DFT results

hexagonal Ti₅Ge₃ (#193) by r2SCAN -> computed energy gap 0.00 eV; vs experimental value: band gap = 0 eV (metallic, no gap)
tetragonal SnIr₄Sc₅ (#123) by r2SCAN -> Drude plasma frequency 3.70 eV, RMS Fermi velocity 6.33 ×10⁵ m/s, ρλ 24.0 ×10⁻¹⁶ Ω m², smallest principal plasma frequency 3.53 eV, maximum Drude plasma frequency 3.78 eV, ρλ product along the best axis 22.9 ×10⁻¹⁶ Ω m²
orthorhombic MgSiAsP (#24), silicon-on-magnesium antisite defect, in the growth environment that most promotes this defect by r²SCAN with HSE06 band edges -> formation energy E_f of the defect with charge +2 for a Fermi level at the top of the valence band -0.59 eV, formation energy E_f of the defect with charge +1 for a Fermi level at the top of the valence band 0.52 eV, formation energy E_f of the defect with charge 0 for a Fermi level at the top of the valence band 1.96 eV, formation energy E_f of the defect with charge -1 for a Fermi level at the top of the valence band 4.26 eV
BaMg₂Sb₂ (0001)/GaAs (100) heterointerface, lattice match 3 by r²SCAN+rVV10 with HSE06 band edges -> valence band offset (BaMg₂Sb₂ relative to GaAs) -0.248 eV, conduction band offset (BaMg₂Sb₂ relative to GaAs) -0.388 eV
monoclinic AlCe₂Ge₆ (#12) by r2SCAN (remark: metallic, and in good metals electrons carry most of the heat) -> Pugh's ductility index (B/G) 1.57, longitudinal wave velocity 4.60 km s⁻¹, transverse wave speed c_T 2.70 km s⁻¹, average speed of sound 3.00 km s⁻¹, Debye temperature 322 K, κ_L,min 0.72 W/(m K)
tetragonal Al₅P₂AsSb₂ (#119) by PBEsol -> formation energy from the elements -0.32 eV/atom
SnSi3 (P-4m2) by MACE-MPA-0 (machine-learned potential) -> formation energy from the elements 0.11 eV/atom
SrCaAg2F6 (P21/c) by r2SCAN -> density of states effective mass for electrons 0.55 m₀, effective density of states in the conduction band at room temperature 1e+19 cm⁻³, splitting between the lowest and second-lowest conduction bands 1.70 eV, effective mass of holes 7.6 m₀, valence band DOS mass 13 m₀, effective density of states for holes at room temperature 1.1e+21 cm⁻³
trigonal Mo₂WS₅Te (#156), +1% (0001) biaxial strain, out-of-plane dimension fixed by rVV10 -> min. optical phonon freq. at Γ (imag. as negative) 20.64 cm^-1
orthorhombic GaLa₃O₆ (#36) by DD-RSH-CAM -> bandgap calculated with the DD-RSH-CAM functional 6.77 eV
La5ZnSi2 (I4/mcm) by r2SCAN -> Drude plasma frequency 1.74 eV, RMS Fermi velocity 2.19 ×10⁵ m/s, ρλ 38.8 ×10⁻¹⁶ Ω m², smallest principal plasma frequency 1.72 eV, maximum Drude plasma frequency 1.78 eV, ρλ product along the best axis 38.5 ×10⁻¹⁶ Ω m²
trigonal Mo₄W₃Nb₂ (#164) by r2SCAN -> unscreened plasma energy of the conduction electrons 6.38 eV, minimum unscreened ħω_p over polarizations 6.30 eV, lowest plasmon energy 10.88 eV, plasmonic quality factor −ε_1/ε_2 at 633 nm 0.08, fraction of incident sunlight absorbed by an opaque specimen 35 %, daylight transmission at 10 nm thickness 17 %
BaTeF6 (C2/m) by r2SCAN -> atomic volume 25.4 Å³/atom; vs experimental value: BaTeF6 (Fdd2): volume = 16.11 Å³/atom (diffraction)
NiAs on InGaAs2(001) by r²SCAN with HSE06 band edges (remark: this method failed a lab check: a barrier's change between two contacts on one III–V crystal; this method failed a lab check: a barrier's change between two nitrides or other such compounds on Si or Ge) -> electron barrier height 0.11 eV, hole barrier height 0.41 eV
monoclinic RaP₃ (#12) by r²SCAN+rVV10 -> average Ra Bader charge 1.43 e, average P Bader charge -0.48 e
orthorhombic TiMnSb₂O₈ (#65), (010) face, terminated by 2 O over MnTiSb₂O₄ by r²SCAN+U -> atom-projected moment m of the Mn atoms closest to the surface 4.18 Bohr magnetons
orthorhombic GaPdYCa (#38) by r2SCAN -> formation energy from the elements -0.67 eV/atom
hexagonal TiHfGe (#189) by r2SCAN -> interband contribution to ε_2 at 0.5 eV 51, interband contribution to ε_2 at 0.75 eV 30, interband contribution to ε_2 at 1 eV 26, interband contribution to ε_2 at 1.25 eV 32, interband contribution to ε_2 at 1.5 eV 37, interband contribution to ε_2 at 2 eV 20
hexagonal Bi₃TeO₉B (#173), bismuth vacancy, in the growth environment that most promotes this defect by r²SCAN with HSE06 band edges (remark: further charges may be stable) -> formation energy E_f of the defect with charge +1 for a Fermi level at the top of the valence band 5.09 eV, formation energy E_f of the defect with charge 0 for a Fermi level at the top of the valence band 5.92 eV, formation energy E_f of the defect with charge -1 for a Fermi level at the top of the valence band 6.99 eV, formation energy E_f of the defect with charge -2 for a Fermi level at the top of the valence band 7.23 eV, formation energy E_f of the defect with charge -3 for a Fermi level at the top of the valence band 8.60 eV
monoclinic Sn₂ZrBr₈ (#12) by r²SCAN+rVV10 -> hole effective mass along a direction 19° from [101] 1.4 m₀, hole effective mass along a direction 15° from [10−1] 2.4 m₀, m_h* (∥ b) 3.3 m₀
low-BaSi₂O₅, substitutional arsenic on the silicon site, in the growth environment that most promotes this defect by r²SCAN with HSE06 band edges -> formation energy E_f of the defect with charge +1 for a Fermi level at the top of the valence band -1.66 eV, formation energy E_f of the defect with charge 0 for a Fermi level at the top of the valence band 2.18 eV, formation energy E_f of the defect with charge -1 for a Fermi level at the top of the valence band 5.72 eV
orthorhombic Bi₂PdHo₅ (#62) by r²SCAN+rVV10 -> net spin magnetic moment with spin-orbit coupling, excluding 4f moments 0.97 μB per formula unit
Sr3Ga8Al3 (Immm) by r2SCAN -> unscreened plasma energy of the conduction electrons 4.40 eV, minimum unscreened ħω_p over polarizations 3.51 eV, lowest plasmon energy 13.10 eV, plasmonic quality factor −ε_1/ε_2 at 633 nm 0.14, fraction of incident sunlight absorbed by an opaque specimen 33 %, daylight transmission at 10 nm thickness 14 %
B19′ PdTi by LDA (remark: doubtful: it includes the strain energy of another functional's geometry) -> formation energy from the elements -0.60 eV/atom